Zr4CoGe3 [Pm] by r2SCAN (remark: metallic, and in good metals electrons carry most of the heat) => Pugh ratio (K/G) 1.82, P-wave velocity V_P 5.65 km/s, speed of sound (transverse waves) 3.18 km/s, average sound speed v_avg 3.54 km/s, Debye temperature T_D 399 K, κ_min 0.96 W/(m·K)
C17H18O5 [C2] by r2SCAN+rVV10 => average Bader volume per C atom 8.9 Å³, average Bader volume per H atom 6.8 Å³, average Bader volume per O atom 14.7 Å³
tantalum nickel arsenide Ta2NiAs [P21/m], (001) surface plane, ISPIN = 1 by r2SCAN => work function φ 3.52 eV
Mo(110) on top of TaN-terminated ε-TaN-structured TaN(11−21) by r2SCAN+rVV10 => interfacial work of separation 3.63 J m⁻², interfacial work of adhesion (bounded above by 2γ of the metal) 3.63 J m⁻², contact angle θ 86 degrees, interfacial separation 2.02 angstrom
CaWO4(001) [I41/a]/GeAsSe(001) [Pnna] stack by r2SCAN+rVV10 => interfacial work of separation 0.336 J m⁻², minimum atom–atom distance between film and substrate 3.10 angstrom, interface dipole potential 0.258 eV
Ca6Ag2Al [Fmmm] by r2SCAN => DOS at the Fermi level 0.58 per eV per atom
zirconium vanadium silicide ZrVSi [P4/nmm] by r2SCAN => volume 16.3 Å³ per atom; vs experiment: volume = 16.41 Å³/atom (diffraction)
chalcopyrite CuGaTe2 [I-42d] by r2SCAN0 => volume 27.2 Å³ per atom